| compound | symmetry | method | result | lab value |
|---|---|---|---|---|
| low-temperature rhombohedral GaMo4S8 | - | r²SCAN | G-modulus 55.6 GPa; Young's modulus 140 GPa; Poisson ratio 0.26; crystallographic density D_x 5.03 g/cc; bulk modulus of elasticity 97.6 GPa; universal anisotropy index A^U 0.08 | - |
| trigonal BaNiIrO6 | P312 | r2SCAN+U | G-modulus 41.6 GPa; Young's modulus 110 GPa; Poisson ratio 0.33; crystallographic density D_x 6.30 g/cc; bulk modulus of elasticity 103 GPa; universal anisotropy index A^U 0.93 | - |
| Ti4GeSi7 | P-1 | r²SCAN | G-modulus 111 GPa; Young's modulus 259 GPa | - |
| hexagonal SrAl2P2 | P63/mmc | r²SCAN | G-modulus 49.2 GPa; Young's modulus 119 GPa; Poisson ratio 0.21; crystallographic density D_x 2.96 g/cc; bulk modulus of elasticity 69.1 GPa; universal anisotropy index A^U 0.02 | - |
| tetragonal P4O6S4 | I-4c2 | r2SCAN+D4 | G-modulus 6 GPa; Young's modulus 15 GPa | - |
| SrIr4B4 | P42/n | r²SCAN | G-modulus 86.1 GPa; Young's modulus 230 GPa; Poisson ratio 0.33; crystallographic density D_x 12.8 g/cc; bulk modulus of elasticity 226 GPa; universal anisotropy index A^U 0.32 | - |
| PtCu5 | Cmmm | r²SCAN | G-modulus 61.5 GPa; Young's modulus 166 GPa; Poisson ratio 0.35; crystallographic density D_x 11.7 g/cc; bulk modulus of elasticity 181 GPa; universal anisotropy index A^U 1.4 | - |
| gamma-GaSe | R3m | r2SCAN+rVV10 | G-modulus 20.3 GPa; Young's modulus 50.3 GPa; Poisson ratio 0.24; crystallographic density D_x 5.03 g/cc; bulk modulus of elasticity 26.3 GPa; universal anisotropy index A^U 3.2 | GaSe (P-6m2): bulk modulus = 28.6 GPa (the Reuss average, which is a lower bound, from measured elastic constants); GaSe (hexagonal): density = 5.03 g/cm³ (300 K) |
| tetragonal CuAuB2Se4 | I-4 | r²SCAN | G-modulus 32 GPa; Young's modulus 86 GPa | - |
| C12H12CuN2O6 | Cc | r2SCAN+rVV10 | G-modulus 10.0 GPa; Young's modulus 27.2 GPa; Poisson ratio 0.36; crystallographic density D_x 1.78 g/cc; bulk modulus of elasticity 22.7 GPa; universal anisotropy index A^U 6.5 | - |
| ZrTi4Co5 | P4/mmm | r²SCAN | G-modulus 79.8 GPa; Young's modulus 204 GPa; Poisson ratio 0.28; crystallographic density D_x 6.88 g/cc; bulk modulus of elasticity 153 GPa; universal anisotropy index A^U 0.00 | - |
| Y2CoGe2 | C2/m | r²SCAN | G-modulus 62.6 GPa; Young's modulus 153 GPa; Poisson ratio 0.22; crystallographic density D_x 6.40 g/cc; bulk modulus of elasticity 92.0 GPa; universal anisotropy index A^U 0.11 | - |